Calculated properties

We ran r2SCAN+rVV10 on BaF5La (space group No. 11) and found that its magnetic moment per atom is 0.00 μB per atom.
When Ca2O10PbSi2Sn (space group No. 2) is calculated with DFT-r2SCAN, the magnetic moment per atom is 0.00 μB per atom.
When CoCuRh4Ru2 (space group No. 21) is calculated with DFT-PBEsol (remark: doubtful), the magnetic moment per atom is 0.20 μB per atom.
When BaCd2 (space group Imma) is calculated with r2SCAN+rVV10, the magnetic moment per atom is 0.00 μB per atom.
We ran r2SCAN+rVV10 on GdMnBr (space group P-3m1) and found that its magnetic moment per atom is 0.00 μB per atom.
When Ti5NbC4 (space group C2/m) is calculated with DFT-r2SCAN (remark: the magnetic order is undecided), the magnetic moment per atom is 0.06 μB per atom.
When Co4PtRh5 (space group No. 38) is calculated with DFT-r2SCAN, the magnetic moment per atom is 1.31 μB per atom.
When CeCuSi (space group P63/mmc) is calculated with DFT (LDA), the magnetic moment per atom is 0.25 μB per atom. When CeCuSi (P63/mmc) is measured, the saturation moment per atom is 0.4 μB (powder, 4.2 K, magnetization to 35 T extrapolated to zero field).
We ran r2SCAN+U on NaTlNpCl5 (space group C2/c) and found that its magnetic moment per atom is 0.50 μB per atom.
When Al4Co2Tc (space group No. 166) is calculated with DFT-r2SCAN, the magnetic moment per atom is 0.00 μB per atom.
We ran WC on UPt2Sn (space group P63/mmc) (+1.6% biaxial strain in the (0001) plane) and found that its magnetic moment per atom is 0.33 μB per atom.
When CrRu3Si4 (space group No. 4) is calculated with DFT-r2SCAN, the magnetic moment per atom is 0.00 μB per atom.
We ran DFT-PBEsol on Co6Ta5W (space group No. 71) (lattice fixed to that of Ta5WMo6) and found that its magnetic moment per atom is 0.91 μB per atom.
When MnPdRhSc (space group No. 216) is calculated with DFT-r2SCAN, the magnetic moment per atom is 1.15 μB per atom.
We ran r2SCAN+rVV10 on Pa3Rb4ScTe8 (space group No. 166) and found that its magnetic moment per atom is 0.00 μB per atom.
When Hf2N4Si (space group No. 74) is calculated with DFT-r2SCAN, the magnetic moment per atom is 0.00 μB per atom.